First-principles data

MgZn2S3 in I-4m2 was studied in GGA-PBEsol, where its volume per atom equals 20.3 A^3/atom.
As2 Mg1 Ni4 in P4$_2$/mnm, No. 136 was studied in r2SCAN meta-GGA, where its volume per atom equals 13.3 A^3/atom.
Within r2SCAN meta-GGA, Co2 Nb1 Si1 in Fm$\bar{3}$m, No. 225 is found to have a volume per atom of 12.6 A^3/atom.
Cd1 Ni1 O2 in R$\bar{3}$m, No. 166 was studied in r²SCAN+U, where its volume per atom equals 11.0 A^3/atom.
Cs4Na2Tl2Pb7 in C2 was studied in r2SCAN meta-GGA, where its volume per atom equals 47.3 A^3/atom.
Within r2SCAN meta-GGA, Li1 N1 in P4/mbm, No. 127 is found to have a volume per atom of 9.3 A^3/atom.
Within PET-OMAD-S+D3(BJ) (machine-learned potential), Hf1 Li8 O6 in R$\bar{3}$, No. 148 (+2.4% equibiaxial strain in (11$\bar{2}$0)) is found to have a volume per atom of 8.7 A^3/atom.
Within r²SCAN+rVV10, Hg3 Rb2 Se4 in Cm, No. 8 is found to have a volume per atom of 29.8 A^3/atom.
Within SevenNet-l3i5 (machine-learned potential), ordered W$_{0.6}$Mo$_{0.4}$ in R$\bar{3}$m, No. 166 is found to have a volume per atom of 16.1 A^3/atom.
Within r2SCAN meta-GGA, Hf1 N2 Nb1 in P6$_3$/mmc, No. 194 is found to have a volume per atom of 11.2 A^3/atom.
Sb2 Sr1 Zn2 in P$\bar{3}$m1, No. 164 was studied in r2SCAN meta-GGA, where its volume per atom equals 27.2 A^3/atom. When it is measured, the volume is 27.06 Å³/atom (diffraction).
As1 Gd1 Rh1 in Pnma, No. 62 was studied in r2SCAN meta-GGA, where its volume per atom equals 18.8 A^3/atom.
Within r2SCAN meta-GGA, Mn1 O6 Sr1 Te1 in P312, No. 149 is found to have a volume per atom of 13.5 A^3/atom.
Ni1 Pd1 in P4/mmm, No. 123 was studied in r2SCAN meta-GGA, where its volume per atom equals 12.8 A^3/atom.
Within r²SCAN+rVV10, Ba1 H3 O5 Ta1 in P1, No. 1 is found to have a volume per atom of 10.8 A^3/atom.
Within r2SCAN meta-GGA, Au1 Cu5 S4 in P$\bar{4}$, No. 81 is found to have a volume per atom of 16.1 A^3/atom.
Within GGA-PBE, Mn3 N1 Zn1 in Pm$\bar{3}$m, No. 221 is found to have a volume per atom of 11.2 A^3/atom. Measurements on Mn3 N1 Zn1 (Pm-3m) find a volume of 11.88 Å³/atom (diffraction).
Be1 Ge1 O3 in C2/m, No. 12 was studied in r2SCAN meta-GGA, where its volume per atom equals 8.5 A^3/atom.
Within r²SCAN+rVV10, chromium monotelluride in P$\bar{3}$m1, No. 164 is found to have a volume per atom of 29.1 A^3/atom. In experiments on CrTe (P63/mmc), the volume is 21.31 Å³/atom (diffraction).
Within GGA-PBEsol, YAu2 in I4/mmm is found to have a volume per atom of 20.2 A^3/atom.
Within r2SCAN meta-GGA, Cl6 Nb1 Rb2 in I4/mmm, No. 139 is found to have a volume per atom of 28.9 A^3/atom.
ordered Na$_2$Se$_{2.5}$S$_{0.5}$ in Cm, No. 8 was studied in DFT-LDA, where its volume per atom equals 22.6 A^3/atom.
Within r²SCAN+rVV10, In5 S8 Sn3 Ta4 in P3m1, No. 156 is found to have a volume per atom of 21.7 A^3/atom.
spinel MgAl$_2$Se$_4$ was studied in HSEsol, where its volume per atom equals 21.7 A^3/atom.
uranium tetraaluminide in Imma, No. 74 was studied in GGA-PBE, where its volume per atom equals 18.8 A^3/atom.
zinc-blende indium(III) phosphide (under uniaxial strain of -1.5% in the [001] direction) was studied in rev-vdW-DF2, where its volume per atom equals 26.3 A^3/atom. When unstrained InP (F-43m) is measured, the volume is 25.41 Å³/atom (diffraction).
Within PET-OMat-S (machine-learned potential), hcp cadmium metal (external pressure of 2 GPa) is found to have a volume per atom of 21.6 A^3/atom. As measured, Cd (P63/mmc) at ambient pressure has a volume of 21.59 Å³/atom (diffraction).
Within r²SCAN+rVV10, Li8BaAu in Pmmm is found to have a volume per atom of 23.1 A^3/atom.
phi-AgIn2 in I4/mcm (+1% biaxial strain in the (001) plane) was studied in GGA-PBEsol, where its volume per atom equals 22.0 A^3/atom. When unstrained AgIn2 (I4/mcm) is measured, the volume is 22.17 Å³/atom (diffraction).
Within r2SCAN meta-GGA, B1 Ba1 F3 O1 in Cc, No. 9 is found to have a volume per atom of 12.7 A^3/atom. When B1 Ba1 F3 O1 (Pnma) is measured, the volume is 14.17 Å³/atom (diffraction).
TaSbO3 in F-43m was studied in r²SCAN+D4, where its volume per atom equals 14.9 A^3/atom.
ordered Mg$_{0.5}$Zn$_{0.5}$Ag in Fm$\bar{3}$m, No. 225 was studied in PET-OMAD-S (machine-learned potential), where its volume per atom equals 16.2 A^3/atom. When it is measured, the volume is 16.78 Å³/atom (diffraction).